Within r2SCAN, Sc2InGe2 [#127] is found to have a shear modulus of elasticity of 26 GPa and a Young's modulus (Y) of 71 GPa.
Within r²SCAN+rVV10, Tl2CS3 (thallium(I) trithiocarbonate) [#15] is found to have a shear modulus of elasticity of 8.3 GPa, a Young's modulus (Y) of 21.9 GPa, a Poisson ratio of 0.32, a crystal density of 6.04 g cm⁻³, a bulk modulus B of 18.5 GPa and a universal anisotropy factor AU of 2.0.
Within r2SCAN, Sc2AgAu [#225] is found to have a shear modulus of elasticity of 39.1 GPa, a Young's modulus (Y) of 104 GPa, a Poisson ratio of 0.33, a crystal density of 8.38 g cm⁻³, a bulk modulus B of 104 GPa and a universal anisotropy factor AU of 0.72.
orthorhombic perovskite praseodymium gallate was studied in r2SCAN, where its shear modulus of elasticity equals 89.7 GPa, its Young's modulus (Y) equals 231 GPa, its Poisson ratio equals 0.29, its crystal density equals 7.34 g cm⁻³, its bulk modulus B equals 180 GPa and its universal anisotropy factor AU equals 0.18. Measurements on it find a density of 7.399 g/cm³ (perovskite, from unit-cell volume).
Cu5Zn4Te3O18 [#15] was studied in r2SCAN, where its shear modulus of elasticity equals 40 GPa and its Young's modulus (Y) equals 109 GPa.
ThCrB4 [Pbam] was studied in r2SCAN, where its shear modulus of elasticity equals 188 GPa, its Young's modulus (Y) equals 436 GPa, its Poisson ratio equals 0.16, its crystal density equals 8.43 g cm⁻³, its bulk modulus B equals 214 GPa and its universal anisotropy factor AU equals 0.25.
wadsleyite (magnesium orthosilicate) [#74] was studied in r²SCAN+rVV10, where its shear modulus of elasticity equals 117 GPa and its Young's modulus (Y) equals 287 GPa. Experiment gives it a shear modulus of 115 GPa (Brillouin scattering). Experiment gives Mg2SiO4 (Pnma) a Young's modulus of 198 GPa (296 K, from the bulk modulus and Poisson's ratio measured by Chung).
Within r²SCAN+rVV10, C6H8O6 [#4] is found to have a shear modulus of elasticity of 11.3 GPa, a Young's modulus (Y) of 28.9 GPa, a Poisson ratio of 0.28, a crystal density of 1.87 g cm⁻³, a bulk modulus B of 22.2 GPa and a universal anisotropy factor AU of 0.94.
Ba4In6O13 [#45] was studied in r2SCAN, where its shear modulus of elasticity equals 50.5 GPa, its Young's modulus (Y) equals 132 GPa, its Poisson ratio equals 0.31, its crystal density equals 6.61 g cm⁻³, its bulk modulus B equals 114 GPa and its universal anisotropy factor AU equals 0.13.
Within r2SCAN, YNi2Sn2 [#12] is found to have a shear modulus of elasticity of 31.5 GPa, a Young's modulus (Y) of 85.6 GPa, a Poisson ratio of 0.36, a crystal density of 7.59 g cm⁻³, a bulk modulus B of 101 GPa and a universal anisotropy factor AU of 0.85.
La4Sn3 [I-43d] was studied in r2SCAN, where its shear modulus of elasticity equals 28.5 GPa, its Young's modulus (Y) equals 71.4 GPa, its Poisson ratio equals 0.25, its crystal density equals 6.34 g cm⁻³, its bulk modulus B equals 48.4 GPa and its universal anisotropy factor AU equals 0.26.
RhPd2Pt6 [C2/m] was studied in r2SCAN, where its shear modulus of elasticity equals 74.7 GPa, its Young's modulus (Y) equals 203 GPa, its Poisson ratio equals 0.36, its crystal density equals 18.1 g cm⁻³, its bulk modulus B equals 237 GPa and its universal anisotropy factor AU equals 0.78.
paraelectric antimony sulfoiodide [#62] was studied in r²SCAN+rVV10, where its shear modulus of elasticity equals 12.2 GPa, its Young's modulus (Y) equals 30.8 GPa, its Poisson ratio equals 0.26, its crystal density equals 5.17 g cm⁻³, its bulk modulus B equals 20.1 GPa and its universal anisotropy factor AU equals 1.5. When SbSI (Pnma) is measured, the density is 5.33 g/cm³ (308 K, X-ray).
Ca7TaSi2N9 [#11] was studied in r2SCAN, where its shear modulus of elasticity equals 67.3 GPa, its Young's modulus (Y) equals 167 GPa, its Poisson ratio equals 0.24, its crystal density equals 4.01 g cm⁻³, its bulk modulus B equals 108 GPa and its universal anisotropy factor AU equals 0.35.
Within r²SCAN+rVV10, CdBeTe2 [#122] is found to have a shear modulus of elasticity of 24 GPa and a Young's modulus (Y) of 63 GPa.
Sr6ScGa(BO3)6 [R-3] was studied in r2SCAN, where its shear modulus of elasticity equals 52.5 GPa, its Young's modulus (Y) equals 134 GPa, its Poisson ratio equals 0.27, its crystal density equals 4.33 g cm⁻³, its bulk modulus B equals 95.4 GPa and its universal anisotropy factor AU equals 0.36.